Values from experiment

Researchers measured K2TeBr6 (Fm-3m, 36 atoms per cell, diffraction) and found that its unit cell volume is 1241 Å³, or 34.47 Å³ per atom. When NaPH2OF6 (Pnna, 44 atoms per cell, 100 K, diffraction) is measured, the unit cell volume is 505.1 Å³, or 11.48 Å³ per atom. When CeGa2 (AlB2 type, P6/mmm, 3 atoms per cell) is measured, the unit cell volume is 70.14 Å³, or 23.38 Å³ per atom. When C6H2NS (P212121, Z = 8, 100 K, diffraction) is measured, the unit cell volume is 1022 Å³, or 12.77 Å³ per atom. Researchers measured PdRhO2 (R-3m, hexagonal axes, 12 atoms per cell, powder X-ray diffraction) and found that its unit cell volume is 142.9 Å³, or 11.91 Å³ per atom. Researchers measured FeZr2 (Al2Cu type, I4/mcm, 12 atoms per cell) and found that its unit cell volume is 228.1 Å³, or 19.01 Å³ per atom. Researchers measured Na3InP2 (P21/c, Z = 8, diffraction) and found that its unit cell volume is 1063 Å³, or 22.15 Å³ per atom. When CsPbBr3 (Pnma, Z = 4, 293 K, diffraction) is measured, the unit cell volume is 793.1 Å³, or 39.66 Å³ per atom. Researchers measured RbSr2Nb3O10 (P4/mmm, 16 atoms per cell) and found that its unit cell volume is 232.3 Å³, or 14.52 Å³ per atom. Researchers measured LiRh2O4 (spinel, Fd-3m, Z = 8) and found that its unit cell volume is 605.5 Å³, or 10.81 Å³ per atom. Researchers measured Dy2S3 (Pnma, 20 atoms per cell, X-ray diffraction) and found that its unit cell volume is 429 Å³, or 21.45 Å³ per atom. When C5H5ON5 (P21/c, 64 atoms per cell, 120 K, diffraction) is measured, the unit cell volume is 560.1 Å³, or 8.75 Å³ per atom. When La2Pb2O7 (Fd-3m, 88 atoms per cell, room-temperature powder XRD) is measured, the unit cell volume is 1319 Å³, or 14.99 Å³ per atom. When AlPO4 (high-cristobalite, F-43m, 24 atoms per cell, 573 K, powder XRD Rietveld) is measured, the unit cell volume is 372.8 Å³, or 15.53 Å³ per atom. Researchers measured La3Mn2Sb3O14 (R-3m, hexagonal axes, 66 atoms per cell, 295 K, X-ray powder diffraction) and found that its unit cell volume is 875.6 Å³, or 13.27 Å³ per atom. When Ta2C (P-3m1, Z = 1, 293 K, diffraction) is measured, the unit cell volume is 41.32 Å³, or 13.77 Å³ per atom.